## epsilon-titanium dihydride
PET-OMAD-S (machine-learned potential) results
second-order elastic constant C11: 182.8 GPa
second-order elastic constant C12: 100.5 GPa
second-order elastic constant C13: 134.5 GPa
second-order elastic constant C33: 123.1 GPa
second-order elastic constant C44: 26.50 GPa

## TlAlSi2Te5 [P1, No. 1]
r²SCAN+rVV10 results
magnetic moment: 0.0 Bohr magnetons per atom

## LiAuS [Cmcm, No. 63]
r²SCAN+rVV10 results
theoretical density: 6.71 g/cc
ΔE vs. competing phases: 74 meV per atom
atomisation energy per atom: 3.56 eV atom⁻¹

## germanium–silicon with 45% silicon content, grown at 900 °C and doped with gallium to 10^19.5 atoms/cm³ and tin to 10^20 atoms/cm³
VASP (PBEsol with hybrid band edges) results
log₁₀(p/cm⁻³): 19.50
acceptor transition level relative to the VBM: 0.0239 eV
log10 of the compensating charge density in cm⁻³: 12.68
μ − μ_sat: -0.207 eV

## layered α-lithium aluminum oxide
PBEsol results
second-order elastic constant C33: 258.7 GPa
second-order elastic constant C44: 67.48 GPa
Poisson's ratio from the Hill-averaged bulk and shear moduli: 0.205
longitudinal wave speed c_L in a polycrystal: 9.316 km s⁻¹
polycrystalline transverse sound velocity: 5.673 km s⁻¹
θ_D from the mean sound velocity: 931.0 K
expt.: LiAlO2 (phase not stated): Debye temperature = 676 K (calorimetric, low-temperature heat capacity)

## yttrium(III) chloride (YCl3) [Cmcm, No. 63], (021) surface plane
r²SCAN+D4 results
surface energy: 0.2 J m-2

## CsAuF6 [R-3m]
DD-r²SCANH with spin-orbit coupling results
smallest vertical gap relative to the band gap E_g, both from DD-r2SCANH: 0.08 eV

## GaAl2N3 [I-4m2]
optB88-vdW results
mean atomic volume: 11 Å^3/atom

## TlTaS3 [Pnma, No. 62]
r²SCAN results
mean atomic volume: 24 Å^3/atom
expt.: volume = 22.97 Å³/atom (diffraction)

## Mg7Bi [P-6m2, No. 187]
phonons alone in r²SCAN, at 300 K results
r2SCAN electron mean free path at room temperature: 8.4 nm

## quaternary Heusler MnFeCoSi
r²SCAN+rVV10 results
maximum local magnetic moment: 2.80 μ_B
saturation magnetization: 1.09 T
absolute spin polarisation at the Fermi level: 99 %
energetic preference for ferromagnetism over the lowest-lying alternative ordering: 65 meV per magnetic atom
expt.: ordered moment = 2.22 μB (polycrystal, for Mn, 295 K, XMCD sum rules), saturation moment per atom = 0.925 μB (quaternary Heusler, Y-type (LiMgPdSn))

## B1 barium selenide, at 6 GPa
WC results
effective mass of electrons: 0.36 m0

## tetragonal BaO2 [I4/mmm], +2.4% biaxial strain in the (001) plane
PBEsol results
mean atomic volume: 17 Å^3/atom
expt.: unstrained BaO2 (I4/mmm): volume = 16.33 Å³/atom (diffraction)

## CsYSCl2 [P4/mmm, No. 123]
r²SCAN+rVV10 results
theoretical density: 3.58 g/cc
ΔE vs. competing phases: 110 meV per atom
atomisation energy per atom: 4.57 eV atom⁻¹

## FePS [P21/c], start: r²SCAN
GW (G0W0@r²SCAN) results
calculated bandgap: 0.8 eV
expt.: band gap = 0.25 eV (arsenopyrite type, ceramic, thermal gap, from data above 500 K, resistivity versus temperature)

## Hf3SnO8 [Immm]
PBEsol results
mean interatomic distance between hafnium and its 6 nearest neighbouring atoms: 2.076 Å

## zinc-blende GaAs [F-43m], at 1.5 GPa
GFN1-xTB (tight binding) results
mean atomic volume: 23 Å^3/atom
expt.: GaAs (F-43m) at ambient pressure: volume = 22.59 Å³/atom (diffraction)

## FeF3 [P6322]
r²SCAN+U results
E_f: -2.6 eV atom⁻¹
expt.: FeF3 (R-3c): formation enthalpy = -1042.3 kJ/mol, or -2.7007 eV/atom (298 K)

## Ba3Tb2O5I2 [I4/mmm, No. 139]
r²SCAN+rVV10 results
E_f: -3.1 eV atom⁻¹

## Sc3SnC [Pm-3m]
PBEsol results
theoretical density: 4.890 g/cc
mean nearest-neighbor separation: 2.428 Å
length of lattice vector a: 4.484 Å
average nearest-neighbor distance at the 12-coordinate Sn site: 3.171 Å
expt.: a = 4.516 Å (cubic antiperovskite)

## Ru3RhCo2Al6 [Cm, No. 8], -3.6% biaxial strain in the (001) plane
PW91 results
remark: doubtful
density of states N(E) averaged over approximately E_F ± 0.4 eV: 0.430 states/eV per atom

## Mg2Ti4C3O3 [P-3m1, No. 164]
PBEsol results
ρ(300 K): 25 μΩ-cm

## zinc blende aluminum arsenide
PBEsol results
directionally averaged lattice thermal conductivity κ_L at room temperature: 73.49 W/(m·K)
direction-averaged lattice contribution to the thermal conductivity at room temperature with every element isotopically pure: 73.49 W/(m·K)
expt.: thermal conductivity = 0.8 W/(cm K) (zincblende)

## MgZnO2 [R3m, No. 160], at 12 GPa
PBE results
static dielectric constant ε_0: 7

## Co2AlSi [Fm-3m, No. 225]
r²SCAN results
mean atomic volume: 11 Å^3/atom

## YPtP [F-43m, No. 216]
PET-OMAD-S (machine-learned potential) results
second-order elastic constant C11: 139.5 GPa
second-order elastic constant C12: 91.57 GPa
second-order elastic constant C44: -3.17 GPa

## VNi4As2 [P42/mnm, No. 136], double counting: fixed, kelvin: 600
PBEsol+DMFT at 600 K with a fixed double counting results
magnetic-ion share of the DMFT DOS at the gap edge where that share is smaller (0 if gapless or if a wide band sets the gap): 0.0 %

## Mo3CrN4 [C2/m, No. 12], +1.5% uniaxial strain along [0001], other dimensions held
PBEsol results
calculated bandgap: 0.0 eV

## orthorhombic MgSiN2 [Pna21]
r²SCAN results
theoretical density: 3.15 g/cc
ΔE vs. competing phases: -215 meV per atom
atomisation energy per atom: 5.36 eV atom⁻¹
expt.: density = 3.12 g/cm³ (X-ray density, X-ray powder diffraction)

## Cu3Fe(CN)4 [Cm, No. 8]
r²SCAN results
theoretical density: 3.24 g/cc
ΔE vs. competing phases: 436 meV per atom
atomisation energy per atom: 5.09 eV atom⁻¹

## AlAg [P4/mmm]
PET-OMAD-S (machine-learned potential) results
G_H: 17.97 GPa
Young's modulus (Voigt–Reuss–Hill average): 50.85 GPa
max. Γ phonon freq. (computed cell): 281.3 cm-1
alloy formation energy referenced to the Fm-3m phases of aluminum and silver: -60.28 meV per atom
Poisson's ratio from the Hill-averaged bulk and shear moduli: 0.414
longitudinal wave speed c_L in a polycrystal: 4.210 km s⁻¹

## CrVO3 [R-3, No. 148]
r²SCAN+rVV10 results
theoretical density: 5.16 g/cc